DFT results

Calculations on La2 Pd3 Sn5 (space group Ibam) with r2SCAN meta-GGA yield a mean Bader charge (La) of 1.50 e, a mean Bader charge (Pd) of -0.90 e and a mean Bader charge (Sn) of -0.06 e. With r2SCAN with HSE06 band edges, we obtain for the V<sub>Ag</sub> defect in Ag2 Ga1 In1 O4 (space group P-3m1) (in equilibrium with the phases into which the crystal would decompose) a formation energy with Fermi level at valence band top (charge 0) of 2.28 eV and a formation energy with Fermi level at valence band top (charge -1) of 2.39 eV. Calculations on YbFe2O4 (space group R-3m) with revPBE+D3 (remark: D3 may have made this false) yield a volume of 12.3 Å³/atom. As measured, YbFe2O4 (R-3m) has a volume of 12.33 Å³/atom (diffraction). Calculations on Br12 Cs4 Mn3 Na1 (space group Im-3m) with HSE06 hybrid DFT yield a calculated band gap of 0.00 eV. Calculations on Au2 Pd1 V1 (space group P2<sub>1</sub>/m) with r2SCAN meta-GGA yield a mean Bader charge (V) of 1.17 e, a mean Bader charge (Pd) of -0.37 e and a mean Bader charge (Au) of -0.40 e. Calculations on Au1 La1 Te1 (space group P4/nmm) with r2SCAN+rVV10 yield a bulk modulus of 64 GPa. Calculations on AgAu5Cu (space group Imm2) with DFT (PBEsol) yield a density of states within about 0.2 eV of the Fermi level of 0.272 states/eV per atom. With r2SCAN meta-GGA, we obtain for F1 Ho1 O3 Se1 (space group P2<sub>1</sub>/c) (at 300 K) a lattice thermal conductivity within one 100 nm grain (a) of 2.6 W/(m K), a lattice thermal conductivity within one 100 nm grain (b) of 2.1 W/(m K) and a lattice thermal conductivity within one 100 nm grain (c) of 2.1 W/(m K). With r2SCAN + spin-orbit coupling, we obtain for Cl2 Mn3 O8 Sr4 (space group I4/mmm) a magnetic anisotropy constant of 0.96 MJ/m³ and a magnetic anisotropy energy of 0.48 meV per magnetic atom. Calculations on Cd1 Ga1 Zr4 (space group I422) (+2% uniaxial strain along [110], other dimensions held) with r2SCAN meta-GGA yield a lowest optical phonon at the zone centre (negative if imaginary) of 89.21 cm⁻¹. Calculations on CrMn4Co3 (space group P4/mmm) with r2SCAN meta-GGA yield an electrons per atom (filled shells, Cr 3d) of 5.0, a band centre from the Fermi level (filled shells, Cr 3d) of -2.62 eV, an electrons per atom (filled shells, Mn 3d) of 5.7, a band centre from the Fermi level (filled shells, Mn 3d) of -2.27 eV, an electrons per atom (filled shells, Co 3d) of 7.9 and a band centre from the Fermi level (filled shells, Co 3d) of -1.79 eV. With r2SCAN+rVV10, we obtain for 6H SiC (10-10) covered by WB (001) [I4<sub>1</sub>/amd] a shortest distance across of 1.52 Å and an interface dipole of -0.709 eV. With r2SCAN with HSE06 band edges, we obtain for the V<sub>Si</sub> defect in ordered Ge<sub>0.4375</sub>Si<sub>0.5625</sub> (space group Pm) (site 1a at 0.13 0 0.12) a zero phonon line (hole capture at charge -2) of 0.78 eV, a relaxation energy (hole capture at charge -2) of 0.14 eV, a mean phonon energy (hole capture at charge -2) of 20 meV, a lower bound on the Huang Rhys factor (hole capture at charge -2) of 6.9, a classical barrier to nonradiative capture (hole capture at charge -2) of 0.75 eV and an emission peak if radiative (hole capture at charge -2) of 0.65 eV. Calculations on amorphous Ti42N36Zr22 with r2SCAN meta-GGA (remark: a learned potential made the glass; this method failed its lab check) yield a total thermal conductivity at 300 K of 3.57 W/(m K), an electronic thermal conductivity at 300 K of 2.93 W/(m K) and a vibrational thermal conductivity at 300 K of 0.64 W/(m K). With HSE06 hybrid DFT, we obtain for Al6 O12 W1 (space group R-3) (at 2 GPa) a calculated band gap of 4.23 eV. With r2SCAN + spin-orbit coupling, we obtain for SrPd3O4 (space group Pm-3n) (remark: The undoped crystal's own electrons and holes change the coefficient by 10 μV/K or more up to 10²⁰ per cm³ at 300 K, up to 10²¹ at 600 K and up to 10²¹ at 900 K, and the second set's often at heavier doping and lower temperature too. Those values, of which some even have their sign reversed, hang on the overlap, and on giving electrons and holes the same relaxation time. r2SCAN can close a real gap) a undoped Seebeck coefficient (300 K) of -11 μV/K, a undoped Seebeck coefficient (600 K) of 17 μV/K and a undoped Seebeck coefficient (900 K) of 23 μV/K. With r2SCAN+U, we obtain for Br2 F2 K2 Mn1 (space group I4/mmm) a field gradient Vzz (F) of 6.86 ×10²¹ V/m² and a field gradient's asymmetry (F) of 0.24. Calculations on LuHCl (space group R-3m) with r2SCAN+rVV10 yield an elastic constant (C11) of 114 GPa, an elastic constant (C12) of 46.9 GPa, an elastic constant (C13) of 12.3 GPa, an elastic constant (C33) of 44.8 GPa and an elastic constant (C14) of 5.9 GPa. With r2SCAN meta-GGA, we obtain for Sr2ZnTeO6 (space group C2/m) a quadrupole coupling size (Zn) of 1.80 MHz, a highest NQR line (Zn) of 0.483 MHz, a field gradient Vzz (Te) of -0.38 ×10²¹ V/m² and a field gradient's asymmetry (Te) of 0.58. Calculations on Ca1 Nb3 O6 (space group Immm) with HSE06 hybrid DFT yield an energy of formation of -2.73 eV/atom. Calculations on P-3m1 MgCl2(0001) on R-3m NaInSe2(10-14) with r2SCAN+rVV10 yield a work of separation of 0.19 J/m², a shortest distance across of 3.31 Å and an interface dipole of -0.20 eV. Calculations on RbAu (110) [Pm-3m] covered by MoO<sub>2</sub> (10-1) [P2<sub>1</sub>/c] with r2SCAN+rVV10 (remark: this method failed a lab check: work of separation) yield a work of separation of 0.81 J/m². Calculations on F migration by the interstitial mechanism in Sr3La(CN2)2F5 (space group Cm) (charge: -1, path: the easiest that leads in all three directions) with r2SCAN on a learned potential's paths yield a migration barrier in all three directions of 0.51 eV. With r2SCAN meta-GGA, we obtain for the (110) surface of B2 ScMg (space group Pm-3m) (ending in ScMg over ScMg) a tensile surface stress averaged over directions of 0.4 N/m. Calculations on the (111) surface of Ru3PdGa4 (space group Pmmm) with r2SCAN meta-GGA yield a work function of 4.64 eV. Calculations on N1 Zr6 (space group P-31m) with r2SCAN meta-GGA yield a volume of 20.7 Å³/atom. Calculations on Al2 Ba1 O9 Sr2 Zr1 (space group P-3m1) with MS-B86bl yield a volume of 12.6 Å³/atom. With r2SCAN + spin-orbit coupling, we obtain for n-type carriers in Be1 Se2 Zn1 (space group Cm) a Seebeck coefficient at 900 K (doping 1e+18 per cm³) of -621 μV/K, a Seebeck coefficient at 900 K (doping 1e+19 per cm³) of -425 μV/K, a Seebeck coefficient at 900 K (doping 1e+20 per cm³) of -243 μV/K and a Seebeck coefficient at 900 K (doping 1e+21 per cm³) of -103 μV/K. With r2SCAN meta-GGA, we obtain for InGa2Al2As5 (space group Cm) (remark: doubtful) a mean electronic relative permittivity of 10.19 and a long-wavelength refractive index (mean over directions) of 3.193. With r2SCAN meta-GGA, we obtain for Ba1 O13 S4 (space group C2/c) a rms displacement along one axis at 0 K (Ba) of 0.041 Å, a rms displacement along one axis at 0 K (S) of 0.050 Å and a rms displacement along one axis at 0 K (O) of 0.071 Å. Calculations on rubidium ferrite (RbFeO<sub>2</sub>) (space group R-3c) with r2SCAN+U yield a volume of 17.1 Å³/atom. When RbFeO2 (Pbca) is measured, the volume is 16.86 Å³/atom (298 K, diffraction). Calculations on cesium osmiamate (CsOsO<sub>3</sub>N) (space group Pnma) with r2SCAN meta-GGA yield an elastic constant (C11) of 28.7 GPa, an elastic constant (C12) of 15.4 GPa, an elastic constant (C13) of 8.2 GPa, an elastic constant (C22) of 27.6 GPa, an elastic constant (C23) of 11.0 GPa and an elastic constant (C33) of 31.8 GPa.